Formula & Space group & System & experiment & Functional & Remark & Result \\
\hline
wurtzite CdS & P63mc & -1.5% uniaxial strain along [1-100], other dimensions held & unstrained CdS (P63mc): band gap = 2.42 eV & PBEsol0 & - & calculated band-gap energy 2.5 eV \\
SnPb3O4 & I4mm & - & - & HSE06 & - & wavenumber of the lowest-lying optical phonon at the Brillouin zone centre (negative if imaginary) 63.69 cm⁻¹ \\
Zr4InC2As & P-6m2 & - & - & r2SCAN & - & occupied C 2p band centre relative to E$_F$ -3.02 eV; occupation n_4s per As atom 1.5; occupied As 4s band centre relative to E$_F$ -10.83 eV; occupation n_4p per As atom 3.7; occupied As 4p band centre relative to E$_F$ -2.81 eV \\
NaCa$_2$SbBr$_8$ & P2/m & - & - & r²SCAN + spin-orbit coupling & - & E$_g$ (r2SCAN+SOC) 2.60 eV \\
Sr$_3$InTi$_2$O$_9$ & P-3m1 & - & - & r2SCAN & - & CIELAB lightness L* 40; a* (CIELAB colour) -2; b* (CIELAB color) -6; C* 6 \\
cesium antimony bromide & P-3m1 & gap: HSE06, wavelength: 589, thickness: 500 & optical gap = 2.3 eV (powder) & HSE06 (with r²SCAN's spin-orbit coupling added) & - & calculated band gap with SOC 2.32 eV; calculated offset of the smallest direct gap above the band gap in the presence of spin-orbit interaction 0.06 eV \\
Ca$_2$InAlO$_5$ & Cmc2$_1$ & - & - & r2SCAN & signs depend on the cell's orientation & ionic contribution to the clamped EO tensor element r$_{33}$ 1.67 pm/V; ionic contribution to the clamped EO tensor element r$_{13}$ 0.41 pm/V; ionic contribution to the clamped EO tensor element r$_{23}$ 0.22 pm/V; ionic contribution to the clamped EO tensor element r$_{42}$ 0.24 pm/V; ionic contribution to the clamped EO tensor element r$_{51}$ -0.23 pm/V \\
PbMgCdCl$_6$ & P-31c & - & - & r²SCAN+rVV10 & - & m$_e$* in the ab plane 1.3 m0; electron effective mass m$_e$* along the c direction 0.96 m0 \\
high-pressure clinoenstatite (magnesium metasilicate) & C2/c & at 4 GPa & - & PBEsol & - & wavenumber of the lowest-lying optical phonon at the Brillouin zone centre (negative if imaginary) 161.4 cm⁻¹ \\
V$_2$WRh & P4/mmm & - & - & r2SCAN & - & E$_{form}$ -0.2 eV per atom \\
La$_9$Fe$_2$Sn$_3$ & P-3m1 & - & - & PET-OMat-S (machine-learned potential) & - & E$_{form}$ -0.4 eV per atom \\
film of fcc Pd(111) on monoclinic Ta$_2$O$_5$(100) & - & - & - & r²SCAN+rVV10 & this method failed a lab check: work of separation & W$_{sep}$ 1.24 J/m^2 \\
Ba$_2$SrSnO & Imma & hole carriers & - & r²SCAN + spin-orbit coupling & The undoped crystal's own electrons and holes change the coefficient by 10 μV/K or more up to 10¹⁹ per cm³ at 300 K, up to 10²⁰ at 600 K and up to 10²⁰ at 900 K, and the second set's often at heavier doping and lower temperature too. Those values, of which some even have their sign reversed, hang on the overlap, and on giving electrons and holes the same relaxation time. r2SCAN can close a real gap. HSE06 gives these bands no gap & maximum power factor divided by relaxation time at 300 K with a Seebeck coefficient magnitude of at least 100 μV/K 3.8 ×10¹⁰ W/(m K² s); maximum power factor divided by relaxation time at 900 K with a Seebeck coefficient magnitude of at least 100 μV/K 20 ×10¹⁰ W/(m K² s) \\
MgRhGe & I4/mmm & - & - & r2SCAN & - & electric field gradient V$_{zz}$ at Ge -4.24 ×10²¹ V/m²; EFG asymmetry parameter η at the Ge site 0.00; absolute value of the nuclear quadrupole coupling constant of germanium 20.1 MHz; highest-frequency Ge NQR line 3.35 MHz \\
FeGaGe & F-43m & - & - & HSE06 & - & wavenumber of the lowest-lying optical phonon at the Brillouin zone centre (negative if imaginary) 184.5 cm⁻¹ \\
Ca$_4$Ni$_3$(CN)$_2$C & C2/m & - & - & r2SCAN & - & theoretical density 3.74 g cm⁻³; formation energy with respect to competing phases 72 meV atom⁻¹; cohesive energy (E$_{coh}$) 5.02 eV per atom; density of states at the Fermi energy 0.40 per eV per atom \\
(211) ScMnPt$_2$ surface & P4/mmm & - & - & r2SCAN & - & surface formation energy 1.7 J/m^2 \\
Ca2AgCu2 & C2/c & (100) surface, 14.2 Å film & - & r2SCAN & - & surface formation energy 0.8 J/m^2 \\
Ta$_9$VO$_{25}$ & I-4 & fluorine-for-oxygen substitution, 8g site at (0.18, 0.78, 0.01), under growth conditions most favorable to the defect & - & r²SCAN with HSE06 band edges & further charges may be stable & defect formation energy ΔH$_D$,q (q = +1, E$_F$ = E$_V$) -2.91 eV; defect formation energy ΔH$_D$,q (q = 0, E$_F$ = E$_V$) 0.32 eV \\
substitutional Ge on the Ga site at the Pt(110)/β-Ga$_2$O$_3$(100) interface & - & impurity sheet density 1.89×10¹⁴ cm⁻² & - & HSE06 & a lone dopant may differ; an idealized interface; the same calculation in r2SCAN failed its lab check on Si and Ge & substitutional impurity energy on the Ga site in bulk β-Ga$_2$O$_3$, relative to the main interface site 1.25 eV; relative energy of the impurity on the Ga site in the fourth β-Ga$_2$O$_3$ atomic layer, referenced to the main interface site 0.54 eV; E(X_Ga, first atomic layer of β-Ga$_2$O$_3$) − E(X, main interface site) 0.00 eV \\
(100) HfFeGe surface & I4/mmm & 3.7-Å-thick slab & - & PBEsol+DMFT & - & calculated band-gap energy 0.0 eV \\
(001) LaPt$_2$Cu$_3$ surface & Cmmm & terminated by Pt$_2$Cu over LaCu$_2$ & - & r2SCAN & - & WF 5.0 eV \\
YAgTe$_2$ & P-42$_1$m & - & - & r²SCAN + spin-orbit coupling & The undoped crystal's own electrons and holes change the coefficient by 10 μV/K or more up to 10¹⁸ per cm³ at 900 K, and the second set's often at heavier doping and lower temperature too. Those values hang on the gap, and on giving electrons and holes the same relaxation time. r2SCAN usually makes a gap too narrow. HSE06 gives these bands a gap of 1.38 eV & intrinsic electrical conductivity divided by the relaxation time at 600 K 0.00016 ×10¹⁸ per Ω m s; intrinsic electrical conductivity divided by the relaxation time at 900 K 0.010 ×10¹⁸ per Ω m s \\
(100) Nb$_2$O$_2$F$_3$ surface & C2/c & - & - & HSE06, as a correction to r²SCAN+rVV10 & - & surface ionization potential from the HSE06 hybrid functional 5.98 eV; EA (HSE06, most stable surface) 4.95 eV \\
AuAg5In2 & Pbam & Li substituting for Ag (site 3 of 3), 1 in 20 & - & PET-OMat-S (machine-learned potential) & - & ΔE$_{sub}$ -0.8 eV \\
Sc$_2$Au$_4$ZnSn & R-3m & - & - & r2SCAN & - & bulk modulus K 114 GPa \\
K3HSe2O8 & C2/c & - & - & r2SCAN & - & Δa/a$_0$ in percent at a ΔV/V$_0$ of 1% 0.36; axial strain ε$_b$ (%) at a volume strain of 1% 0.43; percentage change in lattice constant c for a volume change of 1% 0.26 \\
titanium phosphide & P6$_3$/mmc & - & - & r2SCAN & - & reflectance at 450 nm 42 %; reflectance at 550 nm 46 %; reflectance at 633 nm 42 %; reflectance at 650 nm 42 % \\
Ga$_3$VO$_7$ & R3m & - & - & Boltzmann equation in r²SCAN & - & relative coherence contribution to the lattice thermal conductivity at 300 K (BTE, r2SCAN) 11.28 %; ratio of κ$_L$ in the most conductive direction to that in the least conductive at 300 K (Boltzmann transport, r²SCAN) 1.08; lowest directional κ$_L$ at 300 K (r2SCAN, phonon BTE) 3.92 W/(m K); mean fractional phonon linewidth ⟨Γ/ω⟩ at T = 300 K from r²SCAN 3.9 %; average κ$_L$ (r2SCAN, 300 K) 4.14 W/(m K) \\
(120) palladium(II) selenide surface & P4$_2$/m & - & - & r²SCAN+rVV10 & - & surface formation energy 0.9 J/m^2 \\
V2Rh3Pd3 & Pmmm & - & - & r²SCAN + spin-orbit coupling & - & magnetic anisotropy constant K 0.15 MJ/m³; E$_{MCA}$ 0.034 meV per magnetic atom \\
RbIn$_4$ & I4/mmm & - & - & r2SCAN & - & reflectance dip wavelength 410 nm; reflectance R(λ$_{dip}$) 52 % \\